Calculated properties

Task: estimate the r2SCAN+rVV10 result for arsenic triselenide (As2Se3) (C2/m, #12).
Answer: vibrational entropy (50 K) 30.0 J/(mol K), vibrational entropy (100 K) 79.5 J/(mol K), vibrational entropy (200 K) 151.5 J/(mol K), vibrational entropy (298 K) 198.5 J/(mol K), vibrational entropy (600 K) 283.5 J/(mol K) and vibrational entropy (1000 K) 347.0 J/(mol K)
Experiment gives As2Se3 (P21/c) a standard entropy of 193.8 J/(mol K) (298.15 K, integration of heat capacity measured from very low temperatures).

Q: What does r2SCAN+U give for barbosalite (Fe₃(PO₄)₂(OH)₂)?
A: The isochoric heat capacity (50 K) is 34 J/(mol K), the isochoric heat capacity (100 K) is 102 J/(mol K), the isochoric heat capacity (200 K) is 204 J/(mol K), the isochoric heat capacity (298 K) is 267 J/(mol K), the isochoric heat capacity (600 K) is 354 J/(mol K) and the isochoric heat capacity (1000 K) is 388 J/(mol K).

Q: What does PBEsol+DMFT give for ScNi₄Ag (F4̄3m, #216)?
A: The electronic heat capacity coefficient γ is 33.990 mJ/(mol K²).

Task: estimate the DFT (r2SCAN) result for SrNi₂P₂ (I4/mmm, #139).
Answer: energy above hull 0.0 meV/atom, cohesive energy 4.45 eV/atom, states at Fermi level 0.59 per eV per atom, unenhanced Sommerfeld coefficient 6.90 mJ/(mol K²) and density 5.28 g/cm³

Task: estimate the DFT (r2SCAN) result for Ag2Au (I4/mmm).
Answer: energy above hull 12 meV/atom, cohesive energy 3.11 eV/atom, states at Fermi level 0.26 per eV per atom, unenhanced Sommerfeld coefficient 1.83 mJ/(mol K²), density 13.18 g/cm³ and formation energy with spin-orbit coupling -0.053 eV/atom

Q: What does DFT (r2SCAN) give for MnB2 (Pmmn)?
A: The energy above hull is 93 meV/atom, the cohesive energy is 5.45 eV/atom, the states at Fermi level is 0.21 per eV per atom, the unenhanced Sommerfeld coefficient is 1.50 mJ/(mol K²) and the density is 5.43 g/cm³.
Experiment gives MnB2 (P6/mmm) a Sommerfeld coefficient of 2.799 mJ/(mol K²). Experiment gives MnB2 (hexagonal, P6/mmm) a density of 5.34 g/cm³ (theoretical density).

Task: estimate the r2SCAN+rVV10, harmonic, at constant volume result for La₃ZnSn₂ (Pnma, #62).
Answer: harmonic heat capacity at 298 K by r2SCAN 146.4 J/(mol K)

Task: estimate the PBEsol+DMFT result for YCo4Ga (F-43m) (-2% uniaxial strain along [001]).
Answer: electronic heat capacity coefficient γ 85.56 mJ/(mol K²)

Q: What does DFT (r2SCAN) give for ScPtGaSi (C2/m, #12)?
A: The energy above hull is 43 meV/atom, the cohesive energy is 5.23 eV/atom, the states at Fermi level is 0.29 per eV per atom, the unenhanced Sommerfeld coefficient is 2.72 mJ/(mol K²), the density is 8.66 g/cm³ and the formation energy with spin-orbit coupling is -0.923 eV/atom.

Q: What does r2SCAN+rVV10 give for La₂Ac₃N₄ (P3̄m1, #164)?
A: The energy above hull is 6 meV/atom, the cohesive energy is 5.66 eV/atom, the states at Fermi level is 0.26 per eV per atom, the unenhanced Sommerfeld coefficient is 5.49 mJ/(mol K²), the density is 8.36 g/cm³ and the formation energy with spin-orbit coupling is -1.313 eV/atom.

Task: estimate the PBEsol+DMFT result for Sc₂Ni₂Ge (Immm, #71) (+1% (010) biaxial strain).
Answer: electronic heat capacity coefficient γ 9.050 mJ/(mol K²)

Task: estimate the DFT (r2SCAN) result for Au4AlSn5 (C2/m).
Answer: energy above hull 126 meV/atom, cohesive energy 3.40 eV/atom, states at Fermi level 0.36 per eV per atom, unenhanced Sommerfeld coefficient 8.5 mJ/(mol K²), density 9.69 g/cm³ and formation energy with spin-orbit coupling -0.054 eV/atom

Q: What does DFT (r2SCAN) give for MgAgIn₁₄ (P4/mmm, #123)?
A: The cohesive energy is 2.39 eV/atom, the states at Fermi level is 0.35 per eV per atom, the unenhanced Sommerfeld coefficient is 13.4 mJ/(mol K²) and the density is 7.20 g/cm³.

Q: What does r2SCAN+rVV10, harmonic, at constant volume give for Sr₅Ge₂Te₂ (Cmce, #64)?
A: The harmonic heat capacity at 298 K by r2SCAN is 219.6 J/(mol K).

Q: What does PBEsol+DMFT give for AgCu₃Ni₂Sn₂ (R3̄m, #166)?
A: The electronic heat capacity coefficient γ is 7.528 mJ/(mol K²).

Q: What does DFT (r2SCAN) give for plutonium(III) oxysulfide (Pu2O2S) (P6₃/mmc, #194)?
A: The energy above hull is 24 meV/atom, the cohesive energy is 6.12 eV/atom, the states at Fermi level is 0.07 per eV per atom, the unenhanced Sommerfeld coefficient is 0.85 mJ/(mol K²) and the density is 10.21 g/cm³.
Experimentally, Pu2O2S (P-3m1) has a density of 9.95 g/cm³ (X-ray).